Calculated properties

At the DFT-r2SCAN level, Nb2Mn3Pt (space group P63/mmc) shows a largest local spin moment inside an integration sphere of 3.22 μ_B.

At the r²SCAN+rVV10 level, BaMg2MnSe4 (space group Cmcm) shows a largest local spin moment inside an integration sphere of 4.07 μ_B.

At the DFT-r2SCAN level, HfFe6Sn6 (space group P6/mmm) shows a largest local spin moment inside an integration sphere of 2.70 μ_B and a min E(other magnetic orders) − min E(altermagnetic orders) of -295 meV per magnetic atom.

According to DFT-r2SCAN, RbCr3S3 (space group P63/m) has a largest local spin moment inside an integration sphere of 3.06 μ_B.

At the DFT-r2SCAN level, Mg15Fe (space group P-6m2) shows a largest local spin moment inside an integration sphere of 3.20 μ_B.

At the r²SCAN+rVV10 level, Cs2PaI6 (space group Fm-3m) shows a largest local spin moment inside an integration sphere of 1.03 μ_B.

According to r²SCAN+rVV10, CsLiUSe3 (space group Cmcm) has a largest local spin moment inside an integration sphere of 1.99 μ_B.

According to DFT-r2SCAN, MnIrAl2 (space group I4/mmm) has a largest local spin moment inside an integration sphere of 3.33 μ_B.

According to DFT-r2SCAN, CeAu2Ge2 (space group C2/m) has a largest local spin moment inside an integration sphere of 1.04 μ_B. As measured, CeAu2Ge2 (I4/mmm) has an ordered moment of 1.88 μB (for Ce, at 1.5 K, by neutron diffraction, on a polycrystal).